DFT results

- Al4SiO8 (C2/m, monoclinic), under biaxial strain of -1.2% in the (001) plane: DFT-HSE06 calculated min. direct gap 6.911 eV, ΔE vs. the undeformed cell 3.921 meV/atom, average in-plane stress (tensile positive) -5.166 GPa [experimental value: unstrained Al4SiO8 (mullite, Pbam): band gap 7.7 eV (single crystal, electron energy loss)]
- CsGaNH (P3m1): DFT-r2SCAN calculated min. direct gap 2.017 eV
- Sr5Se2S2Te (Immm): DFT-PBEsol calculated min. direct gap 2.026 eV
- Pb5STe4 (R3m, rhombohedral): rVV10 (remark: doubtful: it relaxed to a cell whose proportions differ from the given one's by over 8%) calculated min. direct gap 0.679 eV
- Al3B3N3P2As (P1, triclinic): DFT-HSE06 calculated min. direct gap 0.946 eV
- InGa7Se6S2 (P3m1), at 0.5 GPa: optB86b-vdW calculated min. direct gap 0.832 eV
- Li2GeTe3 (Imm2): SCAN0 (remark: doubtful) calculated min. direct gap 1.501 eV
- Ti3N4 (titanium nitride) (C2/m, monoclinic), cell parameters taken from Hf3N4: r2SCAN0 calculated min. direct gap 2.704 eV
- Mg5ZnO6 (R32): DFT-HSE06 calculated min. direct gap 4.449 eV
- Ca2IrH5 (calcium iridium hydride) (I4mm, tetragonal): DFT-HSE06 calculated min. direct gap 1.577 eV
- rutile SnO2 (P42/mnm), at 4.5 GPa: r2SCAN0 calculated min. direct gap 4.609 eV [experimental value: SnO2 (P42/mnm) at ambient pressure: band gap 3.47 eV (298 K)]
- Sr2BiSbO4BrCl (Pm, monoclinic), at 4 GPa: DFT-PBEsol calculated min. direct gap 3.652 eV
- SbNO (I212121): revM11 calculated min. direct gap 7.893 eV
- SnSi3 (tin silicide) (P-4m2, tetragonal), at 0.5 GPa: PBE0 calculated min. direct gap 1.730 eV
- Mg2Ga2O5 (magnesium gallium oxide) (P63/mmc, hexagonal): TASK calculated min. direct gap 4.265 eV
- Sn2Zr2S7Se (P3m1, trigonal): HSE06+D3(BJ) calculated min. direct gap 1.887 eV, median energy of optical excitations 5.738 eV
- InVO4 (Cmcm), -0.75% biaxial strain in the (100) plane: DFT-HSE06 calculated min. direct gap 4.706 eV
- NaInI4 (sodium indium iodide) (I-4, tetragonal): DFT-HSE06 calculated min. direct gap 3.744 eV
- SnGeO4 (P21212, orthorhombic): DFT-HSE06 calculated min. direct gap 3.363 eV
- wurtzite-derived Mg2PN3, under biaxial strain of -2% in the (100) plane: DD-r2SCANH calculated min. direct gap 6.864 eV
- SiO2 (C2, monoclinic): DFT-HSE06 calculated min. direct gap 7.592 eV [experimental value: SiO2 (P42/mnm): optical gap 8.75 eV (single crystal, 290 K, optical absorption threshold)]
- CsRbLa2O4 (cesium rubidium lanthanum oxide) (P-6m2, hexagonal): DFT-HSE06 calculated min. direct gap 4.531 eV
- Sr3AsP (Pmmn): r2SCANh+SOC calculated min. direct gap 1.728 eV
- Ga4P2AsSb (P3m1, trigonal): DFT-HSE06 calculated min. direct gap 0.276 eV